DFT results

formula, space group, functional, result, experimental value
chromium sulfide bromide, Pmmn, r2SCAN+rVV10, bandgap pressure coefficient αP -66.8 meV/GPa; calculated derivative of the band gap with respect to ln V 1.52 eV; calculated derivative of the smallest direct gap with respect to ln V 1.30 eV; d ln μ/d ln V of the magnetic moment μ 0.11; modulus of hydrostatic compression 22.8 GPa, "bulk modulus = 17.1 GPa (with a fitted pressure derivative of 12.6, at room temperature, by x-ray diffraction under pressure, on a powder)"
NaScS2, R-3m, r²SCAN, bandgap pressure coefficient αP -30.8 meV/GPa; calculated derivative of the band gap with respect to ln V 1.72 eV; calculated derivative of the smallest direct gap with respect to ln V -0.24 eV; modulus of hydrostatic compression 55.7 GPa, -
CdI2-type germanium diiodide, P-3m1, r2SCAN+rVV10, bandgap pressure coefficient αP -60.1 meV/GPa; calculated derivative of the band gap with respect to ln V 1.03 eV; calculated derivative of the smallest direct gap with respect to ln V 2.42 eV; modulus of hydrostatic compression 17.2 GPa, -
Ba2SnAs2, P2_1/c, r2SCAN+rVV10, bandgap pressure coefficient αP -8.3 meV/GPa; calculated derivative of the band gap with respect to ln V 0.30 eV; calculated derivative of the smallest direct gap with respect to ln V 0.42 eV; modulus of hydrostatic compression 36.4 GPa, -
calcio-olivine (dicalcium silicate), -, r²SCAN, bandgap pressure coefficient αP 38.8 meV/GPa; calculated derivative of the band gap with respect to ln V -3.78 eV; calculated derivative of the smallest direct gap with respect to ln V -3.87 eV; modulus of hydrostatic compression 97.5 GPa, Ca2SiO4 (P21/c): bulk modulus = 103 GPa (powder)
strontium phosphide, Ia-3, r2SCAN+rVV10, bandgap pressure coefficient αP 29.3 meV/GPa; calculated derivative of the band gap with respect to ln V -1.04 eV; calculated derivative of the smallest direct gap with respect to ln V -1.17 eV; modulus of hydrostatic compression 35.7 GPa, -
Rb2HgB9Se9, P-1, r²SCAN, bandgap pressure coefficient αP -17.2 meV/GPa; calculated derivative of the band gap with respect to ln V 0.18 eV; calculated derivative of the smallest direct gap with respect to ln V -0.12 eV; modulus of hydrostatic compression 10.5 GPa, -
Sr2Pa(SH)S4, Cmc2_1, r²SCAN, bandgap pressure coefficient αP -32.9 meV/GPa; calculated derivative of the band gap with respect to ln V 1.28 eV; calculated derivative of the smallest direct gap with respect to ln V 1.28 eV; modulus of hydrostatic compression 38.8 GPa, -
kalsilite KAlSiO4, P31c, r²SCAN, bandgap pressure coefficient αP 52.8 meV/GPa; calculated derivative of the band gap with respect to ln V -3.30 eV; calculated derivative of the smallest direct gap with respect to ln V -3.30 eV; modulus of hydrostatic compression 62.5 GPa, "bulk modulus = 59.7 GPa (by x-ray diffraction under pressure, on a single crystal)"
trippkeite copper(II) metaarsenite, -, r²SCAN, bandgap pressure coefficient αP 25.4 meV/GPa; calculated derivative of the band gap with respect to ln V -0.76 eV; d ln μ/d ln V of the magnetic moment μ 0.04; modulus of hydrostatic compression 29.8 GPa, -
Na3Sc2(BO3)3, R-3c, r²SCAN, bandgap pressure coefficient αP 13.3 meV/GPa; calculated derivative of the band gap with respect to ln V -1.45 eV; calculated derivative of the smallest direct gap with respect to ln V -1.45 eV; modulus of hydrostatic compression 109 GPa, -
Pb6O4(BO3)(NO3), Pmmn, r2SCAN+rVV10, bandgap pressure coefficient αP -161 meV/GPa; calculated derivative of the band gap with respect to ln V 5.87 eV; calculated derivative of the smallest direct gap with respect to ln V 5.90 eV; modulus of hydrostatic compression 36.5 GPa, -